r2SCAN predicts that Pr4Mn2As5 (P-3m1) has a mean Bader charge (Pr) of 1.66 e, a mean Bader charge (Mn) of 0.82 e and a mean Bader charge (As) of -1.65 e.
HSE06 predicts that H(i) in ordered Sn0.5Ge0.5O2 (No. 109) has a transition level above valence band (+1/0) of 3.04 eV and a transition level below conduction band (+1/0) of 0.01 eV.
LDA predicts that Na3HCl2 (No. 164) has a mean electron mass of 0.39 m_e.
r2SCAN+rVV10 with HSE06 band edges gives F(Te) in ordered MgTe0.25Se0.5S0.25 (No. 115) a unpaired electrons (charge +1) of 0.00, a unpaired electrons (charge 0) of 1 and a unpaired electrons (charge -1) of 0.00.
vdW-DF-cx gives ferberite (FeWO4) (P2/c) a spin moment of Fe of 3.26 μB. As measured, FeWO4 (P2/c) has an ordered moment of 4.75 μB (for Fe, at 30 K, by neutron diffraction, on a powder).
r2SCAN predicts that ordered CuGa0.5Al0.5S2 (No. 121) has a mean electron mass of 0.26 m_e.
r2SCAN+rVV10 gives Ag(HF2)2F2 (No. 12) an energy of formation of -1.22 eV/atom.
PBEsol gives W(Cr) in CrPO5 (No. 9) (1 in 4) (remark: doubtful) a calculated widest gap near the Fermi level of 0.601 eV.
HSE06 gives CuP3O8 (No. 12) a calculated band gap of 4.14 eV.
r2SCAN gives Ba8PdAu4 (R-3m) a plasma frequency of 1.81 eV, a rms Fermi velocity of 2.92 ×10⁵ m/s, a resistivity times mean free path of 48.3 ×10⁻¹⁶ Ω m², a lowest plasma frequency of 1.72 eV, a highest plasma frequency of 1.98 eV and a resistivity times mean free path along best axis of 44.1 ×10⁻¹⁶ Ω m².
r2SCAN+rVV10 predicts that CaHI (No. 129) (at 300 K) has a cubic forces at classical thermal displacements percent of harmonic of 20, a four phonon percent of heat carrying phonons scattering of 7 and a tunnelling percent of conductivity of 2.
r2SCAN predicts that RbAcF4 (No. 123) has a field gradient Vzz (Rb) of -5.43 ×10²¹ V/m², a field gradient's asymmetry (Rb) of 0.00, a quadrupole coupling size (Rb) of 17.5 MHz, a highest NQR line (Rb) of 8.77 MHz, a field gradient Vzz (Ac) of 15.8 ×10²¹ V/m² and a field gradient's asymmetry (Ac) of 0.00.
PET-OMAD-S (machine-learned potential) gives TaP (No. 109) (+1.6% uniaxial strain along [110]) an energy relative to the unstrained cell of 4.632 meV/atom and a uniaxial stress, positive in tension of 5.841 GPa.
r2SCAN+rVV10 predicts that hexagonal NdGa2(10-11) with a cubic BaNbO3(110) overlayer has a work of separation of 1.56 J/m², a shortest distance across of 2.28 Å and a contact potential of -0.960 eV.
r2SCAN gives TmZrSb (No. 139) an interband ε2 (0.5 eV) of 45, an interband ε2 (0.75 eV) of 40, an interband ε2 (1 eV) of 22, an interband ε2 (1.25 eV) of 15, an interband ε2 (1.5 eV) of 13 and an interband ε2 (2 eV) of 13.
r2SCAN predicts that Rb3CaAs2O6 (No. 164) has a volume of 19.2 Å³/atom.
r2SCAN with HSE06 band edges gives H(i) in Lu6WO12 (No. 148) (in the growth that favours it most) a formation energy with Fermi level in mid gap of 0.50 eV.
r2SCAN with spin–orbit coupling gives hole-type charge carriers in BaLaCuS3 (No. 62) (remark: The undoped crystal's own electrons and holes change the coefficient by 10 μV/K or more up to 10¹⁸ per cm³ at 900 K, and the second set's often at heavier doping and lower temperature too. Those values hang on the gap, and on giving electrons and holes the same relaxation time. r2SCAN usually makes a gap too narrow) a highest power factor over relaxation time (300 K) of 9.0 ×10¹⁰ W/(m K² s), a highest power factor over relaxation time (600 K) of 19 ×10¹⁰ W/(m K² s) and a highest power factor over relaxation time (900 K) of 26 ×10¹⁰ W/(m K² s).
r2SCAN gives perovskite SrMoO3 (No. 221) a density of 6.07 g/cm³, a cohesive energy of 5.81 eV/atom and a states at Fermi level of 0.285 per eV per atom. When it is measured, the density is 6.127 g/cm³ (cubic perovskite, theoretical density).
MS-PBEl predicts that the (010) face of RuCoCu2Al5 (No. 44) (18.5 Å film) has a density of states within about 0.2 eV of the Fermi level of 0.488 states/eV per atom, a spin polarisation near the Fermi level of -1.31 % and a largest spin moment on one atom of 1.622 μB.
r2SCAN+rVV10 predicts that SrZnF4 (No. 36) has a lowest optical vibration of 67 cm⁻¹, a highest vibration at Γ, with the longitudinal shift of 509 cm⁻¹, a total width of the hyperbolic ranges of 335 cm⁻¹ and a lowest polar vibration of 67 cm⁻¹.
r2SCAN shifted to the HSE06 gap predicts that Sm2O2(CN2) (No. 164) has a refractive index at 589 nm (across c) of 1.88 and a refractive index at 589 nm (along c) of 2.22.
r2SCAN predicts that AgCrTeO6 (No. 9) (at 300 K) has a frequency below which heat is carried in 100 nm grains (50%) of 74 cm-1 and a frequency below which heat is carried in 100 nm grains (90%) of 193 cm-1.
r2SCAN gives the (100) face of monoclinic CsHSO4 (O-terminated, with O and Cs beneath) a surface energy of 0.19 J/m2.